DFT results

| crystal | symmetry | case | functional | atomic volume [Å^3/atom] | experiment |
|---|---|---|---|---|---|
| orthorhombic CaIr2Al3 | Cmcm | - | r²SCAN | 18.1 | - |
| monoclinic ZrSi2O6 | C2/c | - | r²SCAN | 13.3 | - |
| trigonal Cd3HfRh8 | P3m1 | - | MACE-MPA-0 (machine-learned potential) | 16.3 | - |
| cubic ScRhCuSi | F-43m | - | r²SCAN | 14.2 | - |
| hexagonal ScAgGa | P-6m2 | +0.75% uniaxial strain along [1-100] | LDA | 17.3 | - |
| rhombohedral Zn2Ga3AlO8 | R-3m | - | PBEsol | 10.1 | - |
| MgCoSn3 | C2/m | - | r²SCAN | 21.7 | - |
| triclinic In2Sb2O5Cl2 | P-1 | - | r2SCAN+rVV10 | 18.7 | - |
| hexagonal ZnNb4Se8 | P6_3/mmc | - | r²SCAN | 21.2 | - |
| CdSnMg2O4 | Pmm2 | - | PBEsol | 16.6 | - |
| cubic CoInSn | F-43m | - | LDA | 18.3 | - |
| triclinic TlPCl3 | P-1 | - | r2SCAN+rVV10 | 31.5 | - |
| orthorhombic CdZn2O3 | Imm2 | - | optB86b-vdW | 13.4 | - |
| trigonal Ti5MoAl2C4 | P3m1 | - | HSE06 | 12.3 | - |
| hexagonal Li4(O2)F2 | P6_3/mmc | - | rev-vdW-DF2 | 8.3 | - |
| cubic Zn2Mn3O8 | P4_332 | - | r²SCAN | 10.5 | - |
| monoclinic BaGa2As2 | P2/m | - | r²SCAN | 26.0 | BaGa2As2 (P21/c): volume 25.62 Å³/atom (200 K, diffraction) |
| orthorhombic La4AuTe3 | Cmmm | - | r2SCAN+rVV10 | 33.0 | - |
| PtAu2 | C2/m | +1.2% uniaxial strain along [100] | HSE06 | 16.7 | - |
| monoclinic Tl5Si2 | P2_1/c | - | r²SCAN | 27.3 | - |
| trigonal sodium uranyl tricarbonate | - | - | r²SCAN | 12.7 | volume 12.75 Å³/atom (diffraction) |
| monoclinic TaRh2 | C2/m | - | HSE06 | 15.0 | - |
| rock-salt nickel oxide | - | - | revTPSS | 9.0 | volume 9.11 Å³/atom (diffraction) |
| Cs2ZnSiS4 | Fddd | - | r2SCAN+rVV10 | 29.4 | - |